Within revTPSS, tetragonal cobalt antimonate (CoSb2O6) (No. 136) is found to have a spin moment of Co of 2.53 μB. When it is measured, the ordered moment is 3.3 μB (for Co, give or take 0.2, extrapolated to 0 K, by neutron diffraction).
AlMoO3 (P21/m) (at 300 K) was studied in r2SCAN+U, where its median speed (heat carriers along the worst direction) equals 2.3 km/s and its median lifetime (heat carriers along the worst direction) equals 47 ps.
Within r2SCAN+U, monoclinic RbK2NpBr6 (No. 14) is found to have a nearest neighbours (Np–Br) of 2.89 Å, a nearest neighbours (K–Br) of 3.30 Å and a nearest neighbours (Rb–Br) of 3.31 Å.
ErCu(TeO3)2Cl (P21/c) was studied in r2SCAN+U, where its electrons per atom (filled shells, Te 5p) equals 1.9, its band centre from the valence band top (filled shells, Te 5p) equals -4.25 eV, its electrons per atom (filled shells, Cl 3p) equals 5.7, its band centre from the valence band top (filled shells, Cl 3p) equals -1.01 eV, its electrons per atom (filled shells, O 2p) equals 5.0 and its band centre from the valence band top (filled shells, O 2p) equals -2.83 eV.
orthorhombic ordered Zr0.75Ti0.25 (No. 44) was studied in r2SCAN, where its field gradient Vzz (Ti) equals 2.02 ×10²¹ V/m², its field gradient's asymmetry (Ti) equals 0.61, its quadrupole coupling size (Ti) equals 12.0 MHz and its highest NQR line (Ti) equals 2.48 MHz.
Within r2SCAN, orthorhombic ordered Zr0.75Ti0.25Te (No. 31) is found to have a states at the Fermi level per eV per atom of its element (Zr 4d) of 0.50, a states at the Fermi level per eV per atom of its element (Ti 3d) of 0.56, a states at the Fermi level per eV per atom of its element (Te 5s) of 0.005 and a states at the Fermi level per eV per atom of its element (Te 5p) of 0.046.
Within r2SCAN+SOC, monoclinic K3NaN4Cl2 (No. 8) is found to have a density of states within about 0.2 eV of the Fermi level of 0.524 states/eV per atom.
Within r2SCAN+rVV10, C32H30Mn2N2O10 (P-1) is found to have a nearest neighbours (H–O) of 0.98 Å, a nearest neighbours (H–C) of 1.08 Å, a nearest neighbours (C–O) of 1.25 Å, a nearest neighbours (N–C) of 1.34 Å, a nearest neighbours (C–C) of 1.35 Å and a nearest neighbours (Mn–O) of 2.11 Å.
rhombohedral PdPt3Se8 (No. 148) ((0001)-plane biaxial strain: +1.6%) was studied in PET-OMat-S (machine-learned potential), where its volume equals 20.6 Å³/atom.
Within r2SCAN, the Al_Zr + Zr_Al antisite pair in B82-Zr2Al (No. 194) (charge: 0) is found to have an energy to exchange two nearby atoms of 1.52 eV.
The C 1s core level of V2C (P-3m1) (reference: graphite, in space group 194) was studied in r2SCAN, where its binding energy from the Fermi level equals 282.22 eV, its binding energy shift equals -2.18 eV, its initial state part of the shift equals -1.05 eV and its screening part of the shift equals -1.13 eV.
Within revPBE0, Tl3Ga3SeS2Te3 (P1) (at 1 GPa) is found to have a calculated band gap of 1.41 eV.
A vanadium self-interstitial in wakefieldite (yttrium orthovanadate) was studied in HSE06 (remark: further charges may be stable), where its zero phonon line (electron capture at charge +3) equals 2.38 eV, its relaxation energy (electron capture at charge +3) equals 0.71 eV, its mean phonon energy (electron capture at charge +3) equals 74 meV, its lower bound on the Huang Rhys factor (electron capture at charge +3) equals 9.6, its classical barrier to nonradiative capture (electron capture at charge +3) equals 0.99 eV and its emission peak if radiative (electron capture at charge +3) equals 1.67 eV.
Within r2SCAN, Ba2ScInS5 (Cmc21) (remark: signs depend on the cell's orientation) is found to have a second-harmonic coefficient (d31) of -9.41 pm/V, a second-harmonic coefficient (d33) of 2.93 pm/V and a second-harmonic coefficient (d32) of 1.96 pm/V.
Within HSE06, a germanium atom occupying an aluminum site in Al2MgO4 glass (remark: this method missed its lab check; a learned potential made the glass; often inside a band) is found to have a standard deviation over sites of the vertical level above valence band (charge 0 to -1) of 0.42 eV.
Within r2SCAN, the (001) facet of tetragonal TmNi2Ge2 (No. 139) (spin polarisation off) is found to have a surface energy of 1.51 J/m2.
Within HSE06, PbNd3MgSb3O14 (R-3m) (remark: 4f levels left out) is found to have a calculated least direct gap of 4.05 eV.
The (100) facet of orthorhombic MgNb2S4 (No. 58) (2 S termination above MgNb2) was studied in r2SCAN, where its outer atoms move out from slab middle (S) equals 0.05 Å.
Within r2SCAN with HSE06 band edges, a chlorine atom occupying an oxygen lattice site in triclinic ZnTaO3F (No. 2) (2i position, fractional coordinates 0.21, 0.38, 0.9) is found to have a zero phonon line (hole capture at charge 0) of 4.87 eV, a relaxation energy (hole capture at charge 0) of 0.77 eV, a mean phonon energy (hole capture at charge 0) of 80 meV, a lower bound on the Huang Rhys factor (hole capture at charge 0) of 9.6, a classical barrier to nonradiative capture (hole capture at charge 0) of 5.46 eV and an emission peak if radiative (hole capture at charge 0) of 4.10 eV.
Within MACE-MPA-0 (machine-learned potential), tetragonal V7Cu (No. 139) is found to have a formation energy of 0.04 eV/atom.
rhombohedral RbOsBr6 (No. 166) was studied in r2SCAN+rVV10, where its electron density of states mass equals 6.6 m_e, its effective density of conduction states at 300 K equals 4.2e+20 per cm³, its distance to the next conduction band of its spin equals 0.04 eV, its hole mass equals 1.3 m_e, its hole density of states mass equals 1.4 m_e and its effective density of valence states at 300 K equals 4.3e+19 per cm³.
Within r2SCAN, HfCdZn4 (F-43m) (no spin) is found to have a volume of 16.2 Å³/atom.
monoclinic Ba2Ta2S7 (No. 12) was studied in r2SCAN+rVV10 shifted to the HSE06 gap, where its refractive index at 589 nm (along b) equals 2.40, its refractive index at 589 nm (at 30° from c) equals 2.41 and its refractive index at 589 nm (at 40° from a) equals 2.46.
non-crystalline zirconium-niobium-silicon-phosphorus (62 at.% Zr, 22 at.% Nb, 6 at.% Si and 10 at.% P) was studied in r2SCAN (remark: a learned potential made the glass), where its density equals 6.633 g/cm³, its mean coordination equals 12.08, its mean bond length equals 3.084 Å and its formation energy equals -0.307 eV/atom.
Within r2SCAN, NaSr2MnH6 (Fm-3m) is found to have a field gradient Vzz (Na) of 0.00 ×10²¹ V/m², a field gradient Vzz (Sr) of 0.00 ×10²¹ V/m², a field gradient Vzz (Mn) of 0.00 ×10²¹ V/m², a field gradient Vzz (H) of 0.87 ×10²¹ V/m², a field gradient's asymmetry (H) of 0.00 and a quadrupole coupling size (H) of 0.060 MHz.
Within r2SCAN, orthorhombic MgCdPtO4 (No. 74) is found to have an electron mass (along a) of 0.43 m_e, an electron mass (along c) of 0.44 m_e and an electron mass (along b) of 0.61 m_e.
Within r2SCAN+rVV10, Li2HfBr6 (P-31m) is found to have an exfoliation energy of 11.9 meV/Å², an exfoliation energy of 50 meV/atom and an exfoliation energy from a better stacking of 12.1 meV/Å².
orthorhombic Tb2SiO4Se (No. 57) was studied in r2SCAN, where its volume equals 14.2 Å³/atom. Measurements on Tb2SiO4Se (Pbcm) find a volume of 14.25 Å³/atom (153 K, diffraction).
orthorhombic ordered Sc0.4Ga0.6N (No. 44) was studied in r2SCAN0, where its calculated smallest direct gap equals 4.673 eV.
Eu2NiO4 (I4/mmm) was studied in r2SCAN+U, where its site moments (Eu) equals 6.16 μB and its site moments (Ni) equals -1.31 μB.
Within SCAN, TiPd6In (P4/mmm) (remark: doubtful: it includes the strain energy of another functional's geometry) is found to have a formation energy of -0.63 eV/atom.
cubic CuCr4S8 (No. 216) was studied in r2SCAN, where its elastic constant (C11) equals 113 GPa, its elastic constant (C12) equals 48.8 GPa and its elastic constant (C44) equals 39.7 GPa.